DFT results

[PBEsol] Zn₂HgTe₃ (I4̄m2): calculated bandgap energy = 0.39 eV
[r²SCAN+rVV10] YTl₂LiF₆ (Fm3̄m): lowest zone-center optical phonon frequency = 48 cm^-1, highest Γ-point phonon frequency including LO–TO splitting = 486 cm^-1
[HSE06@PBE] MgCd₂S₃ (Imm2): calculated smallest valence-to-conduction band gap at the same k-point = 2.728 eV
[SevenNet-l3i5 (machine-learned potential)] ordered Mg₀.₅Zn₀.₅Se (R3̄m), +2.25% shear strain between [11-20] and [0001]: energy relative to the unstrained structure = 0.339 meV per atom, τ_shear = 0.261 GPa
[LDA] BaLiAs (P6̄m2), at 1 GPa: conduction-band effective mass = 0.12 mₑ
[MEAM (force field)] B11 ZrAg (P4/nmm), +1.2% uniaxial strain along [110]: volume per atom = 20.1 Å³ per atom; vs observed: unstrained ZrAg (P4/nmm): volume 19.85 Å³/atom (diffraction)
[r2SCAN] Lu2Co3Ir (P63/mmc): max. atomic moment = 1.63 μ_B, saturation magnetization = 0.00 T, magnitude of the spin polarisation of the Fermi-level density of states = 0.0 %, ferromagnetic stabilization energy relative to the lowest competing magnetic order = -11 meV per magnetic atom
[r2SCAN] NbOBrCl (C2), gap: HSE06, wavelength: 496, thickness: 500: calculated Kane energy at the minimum direct band gap = 0.00 eV
[r2SCAN] TiMn₂Ba₄SiO₁₂ (R3̄m): crystallographic density Dx = 6.08 g/cm³, ΔE vs. competing phases = 35 meV per atom, energy of cohesion = 5.84 eV per atom
[r²SCAN+rVV10] AuAg₂CsS₂ (C2/m): ω_max(Γ) without LO-TO splitting = 349 cm^-1, frequency ω of the phonon with the highest Raman intensity = 331 cm^-1, Raman scattering efficiency of the strongest peak above 50 cm⁻¹ = 372.4 10⁻⁹ per cm and steradian, total Raman efficiency S_tot for shifts above 50 cm⁻¹ without LO lines = 610.6 10⁻⁹ per cm and steradian, contribution of the strongest Raman mode to the total peak area above 50 cm⁻¹ (without longitudinal optical modes) = 61 %
[PBEsol] SnPb₃ (P6₃/mmc): calculated bandgap energy = 0.00 eV
[VASP (PBEsol with hybrid band edges)] cubic GaN, doped with 10^15.7 cm⁻³ Mg, grown at 800 °C with anion share 1 and 10^−1 bar of hydrogen, annealed at 800 °C (remark: hydrogen from H2 or its compound with the anion, whichever gives it the lower chemical potential): acceptor ionisation energy = 0.127 eV
[DD-r²SCANH with spin-orbit coupling] pyrite-type platinum pernitride: smallest vertical gap relative to the band gap Eg, both from DD-r2SCANH = 0.30 eV
[HSE06] SbCN3 (R-3c): volume per atom = 9.5 Å³ per atom
[r²SCAN+D4] tungsten trioxide (WO₃) (P31c): net magnetic moment μ = 0.00 Bohr magnetons per atom
[PBE+D3(BJ)] Bi₂OS₂ (P4/nmm), freestanding sheet, 2 layers: cleavage energy = 0.71 J m-2
[PBE] ordered Zn₀.₅Hg₀.₅Se (P3m1) (remark: without LO-TO splitting): highest Γ-point phonon frequency = 195 cm^-1
[PBE+D3] antifluorite lithium telluride (Fm3̄m), -1.2% uniaxial strain along [111] (remark: doubtful): volume per atom = 17.0 Å³ per atom; vs observed: unstrained Li2Te (Fm-3m): volume 22.93 Å³/atom (diffraction)
[r²SCAN+rVV10] ordered Ga₀.₅Al₀.₅Sb (P3m1): volume per atom = 28.8 Å³ per atom
[PBE] Hf₃C₂N(001) slab (Immm), 9.7 Å film: N(E) within ~0.2 eV of EF = 0.401 states/eV per atom
[r2SCAN] BeCoTa₄ (P4/mcc): crystallographic density Dx = 14.52 g/cm³, ΔE vs. competing phases = 27 meV per atom, energy of cohesion = 6.88 eV per atom, Fermi-level density of states = 0.85 per eV per atom
[PET-OMAD-S (machine-learned potential)] ordered BaTe₀.₅Se₀.₅ (P4/mmm): volume per atom = 38.8 Å³ per atom
[HSEsol] ordered W₀.₇₅Mo₀.₂₅Se₂ (Pmm2), -1.5% biaxial strain in the (010) plane: calculated smallest valence-to-conduction band gap at the same k-point = 1.511 eV
[PBE] TaWN2 (Imm2), (100) surface, 7.3 Å film: calculated bandgap energy = 0.00 eV
[HSE06] 2H-NbLiSe₂ (P6₃/mmc): calculated bandgap energy = 1.01 eV
[r²SCAN+rVV10] Ca₂CN₂I₂ (C2/m): calculated bandgap energy = 4.29 eV
[PET-MAD-S 1.6 (machine-learned potential)] CuCdSi (P6₃/mmc): E_f = 0.25 eV per atom
[r²SCAN+U] CoBa₂SbO₆ (P4/mbm): crystallographic density Dx = 6.76 g/cm³
[MEAM (force field)] B19 PtMo, +0.75% biaxial strain in the (010) plane: volume per atom = 15.0 Å³ per atom
[r2SCAN] Pb2MgF6 (Fmm2): net magnetic moment μ = 0.00 Bohr magnetons per atom
[PBE] RuThP (P6₃/mmc): E_f = -1.04 eV per atom
[r2SCAN] calcium (Ca) (I4/mmm): crystallographic density Dx = 1.54 g/cm³, Fermi-level density of states = 1.522 per eV per atom; vs observed: Ca (fc cubic, Fm-3m): density 1.55 g/cm³ (293 K)